[DFT-r2SCAN] intermetallic YCuAl (Pnma): V/N = 19 Å^3/atom
[r2SCAN with spin–orbit coupling] CuScSeS (C2/m), holes (remark: The undoped crystal's own electrons and holes change the coefficient by 10 μV/K or more up to 10¹⁸ per cm³ at 900 K, and the second set's often at heavier doping and lower temperature too. Those values hang on the gap, and on giving electrons and holes the same relaxation time. r2SCAN usually makes a gap too narrow. HSE06 gives these bands a gap of 1.63 eV): thermoelectric power at 600 K and a carrier density of 1e+18 cm⁻³ = 542 μV/K, thermoelectric power at 600 K and a carrier density of 1e+19 cm⁻³ = 349 μV/K, thermoelectric power at 600 K and a carrier density of 1e+20 cm⁻³ = 192 μV/K, thermoelectric power at 600 K and a carrier density of 1e+21 cm⁻³ = 107 μV/K
[DFT-PBEsol] ε-In2S3, +1% [11-20] uniaxial strain: V/N = 22 Å^3/atom; vs expt.: unstrained In2S3 (R-3c): volume 21.83 Å³/atom (diffraction)
[DFT-HSE06] KBiO2 (C2/c), +2% biaxial strain in the (010) plane: calculated min. direct gap = 2.692 eV
[r2SCAN+rVV10] ReO3Cl (P2_1/c) (remark: without LO-TO splitting): highest-frequency Γ mode without LO–TO splitting = 1045 1/cm
[DFT-HSE06] 4H-ZnSe (P6_3mc): electronic contribution to the dielectric constant = 6.00, refractive index = 2.45, double refraction = 0.011, reflectance R (hν < E_g) = 0.177, electronic dipole polarizability = 6.79 Å³ per formula unit; vs expt.: ZnSe (F-43m): electronic permittivity 5.7, refractive index 2.44 (at 2000 nm, 298 K)
[DFT-r2SCAN] AgTaO2F2 (P2_1/m): effective mass of holes in a direction inclined at 17° to [101] = 3.6 mₑ, hole eff. mass (21° from bc-plane normal) = 5.1 mₑ, hole effective mass along the b axis = 18 mₑ
[DFT-r2SCAN] YIrPO (P4/nmm): EFG tensor eigenvalue V_zz for Y = 6.66 ×10²¹ V/m², quadrupole asymmetry parameter for yttrium = 0.00, EFG tensor eigenvalue V_zz for P = -4.43 ×10²¹ V/m², quadrupole asymmetry parameter for phosphorus = 0.00, EFG tensor eigenvalue V_zz for O = 1.07 ×10²¹ V/m², quadrupole asymmetry parameter for oxygen = 0.00
[DFT-r2SCAN] A15 V3Ge: ρ = 7.051 g/cc, nearest-neighbor distance averaged over all atoms = 2.438 Å, unit-cell parameter a = 4.736 Å, average bond length from Ge to its 12 closest atoms = 2.647 Å; vs expt.: a = 4.769 Å (beta-W type (A15), X-ray diffraction)
[DFT-HSE06] Ca2AcBiO6 (R3): calculated bandgap = 3.3 eV
[DFT-r2SCAN] TiNiGe2 (titanium nickel germanide) (P4/nmm): intraband plasma frequency = 3.81 eV, r.m.s. Fermi speed = 3.54 ×10⁵ m/s, product of resistivity and mean free path = 13.2 ×10⁻¹⁶ Ω m², minimum plasma frequency = 3.28 eV, largest principal value of ω_p = 4.05 eV, ρ × λ (best axis) = 11.6 ×10⁻¹⁶ Ω m²
[DFT-r2SCAN] intermetallic Fe2Ga (P-3m1): ΔE_f = -0.1 eV/atom
[PET-OMat-S (machine-learned potential)] In5N4Sb (I-4): wavenumber of the lowest-lying optical phonon at the Brillouin zone centre (negative if imaginary) = 68.96 1/cm
[SG4] MgCaZn3O5 (magnesium calcium zinc oxide) (Imm2): mean electronic dielectric constant ε_∞ = 4.207, directionally averaged long-wavelength refractive index = 2.051
[DFT-r2SCAN] cuspidine (Ca4Si2O7F2): average on-site IFC (Ca) = 135 N/m, average on-site IFC (Si) = 761 N/m, average on-site IFC (O) = 291 N/m, average on-site IFC (F) = 86 N/m
[DFT (LDA)] AgIBr6 (Fm-3m): calculated bandgap = 0.0 eV
[HSE06 with spin–orbit coupling] Ba4SbPO (I4mm): σ_aa/τ at zero doping and T = 600 K = 0.00012 ×10¹⁸ per Ω m s, σ_aa/τ at zero doping and T = 900 K = 0.0071 ×10¹⁸ per Ω m s, undoped conductivity σ along lattice vector c divided by scattering time τ at 600 K = 2.6e-05 ×10¹⁸ per Ω m s, undoped conductivity σ along lattice vector c divided by scattering time τ at 900 K = 0.0014 ×10¹⁸ per Ω m s
[DFT-HSE06] DyAsS (Pnma): S (undoped, 300 K) = -76 μV/K, S (undoped, 600 K) = -67 μV/K, S (undoped, 900 K) = -66 μV/K
[DFT-r2SCAN] Mg4CuIn (C2/c): small-sphere absorption in water over the 400–700 nm range = 8.4 μm²/μm³, small-sphere absorption in water over the 700–1350 nm range = 2.2 μm²/μm³
[r2SCAN+U+rVV10] KPbVCl6 (P312): occupied V 3d band centre relative to the VBM = -2.12 eV, n(Cl 3p) per atom summed over filled states = 5.5, occupied Cl 3p band centre relative to the VBM = -2.54 eV
[PBEsol+DMFT at 600 K with a fixed double counting] intermetallic Ni2Pd3 (I4/mmm): magnetic-ion character at the poorer band edge in DMFT, set to 0 if gapless or if a wide band determines the gap = 0.00 %
[DFT-r2SCAN] ZrGe2 (zirconium germanide) (Cmcm), Ge–Zr exchange defect, charge: 0: antisite pair formation energy (nearby sites) = 3.54 eV
[rev-vdW-DF2] FeSbS (P2_1/c): total magnetic moment per atom = 0.0 μ_B/atom
[DFT-r2SCAN] C54 TiGe2 (Fddd): V/N = 16 Å^3/atom; vs expt.: volume 15.97 Å³/atom (diffraction)
[DFT-r2SCAN] intermetallic ScIr2Ga4 (R-3m): Ir–Ga nearest-neighbor distance = 2.52 Å, Sc–Ga nearest-neighbor distance = 2.79 Å
[DFT-r2SCAN] Sr3(BO3)P (P6_3/mmc), (11-24) slab, outermost layer O, subsurface Sr: calculated E_gap at the surface = 1.39 eV
[r2SCAN+rVV10] Cd2ZnSe3 (cadmium zinc selenide) (Imm2): average linear thermal expansion coefficient at 1000 K = 5.4 ppm/°C, average linear thermal expansion coefficient at 1300 K = 5.5 ppm/°C
[r2SCAN with spin–orbit coupling] Ba3Ag2Te4 (barium silver telluride) (C2/m), holes: thermoelectric power at room temperature and a carrier density of 1e+18 cm⁻³ = 440 μV/K, thermoelectric power at room temperature and a carrier density of 1e+19 cm⁻³ = 256 μV/K, thermoelectric power at room temperature and a carrier density of 1e+20 cm⁻³ = 132 μV/K, thermoelectric power at room temperature and a carrier density of 1e+21 cm⁻³ = 39 μV/K
[DFT-r2SCAN] VMnC (vanadium manganese carbide) (Pna2_1): ρ = 6.19 g/cc, decomposition energy (negative if stable) = 134 meV/atom, crystal binding energy relative to isolated atoms = 5.46 eV/atom, DOS at E_F = 0.44 per eV per atom
[vdW-DF-cx] intermetallic TaRhAu (I4mm): calculated bandgap = 0.0 eV
[DFT-r2SCAN] YPtRh2O6 (yttrium platinum rhodium oxide) (Cmmm): ΔE_f = -1.6 eV/atom
[r2SCAN+rVV10] CsCl-type HoHg(110) deposited on cubic CoSi(110): work per unit area to separate the interface into two free surfaces = 2.73 J/m2, shortest interatomic distance across the interface = 2.60 Å, V_CPD = -1.33 eV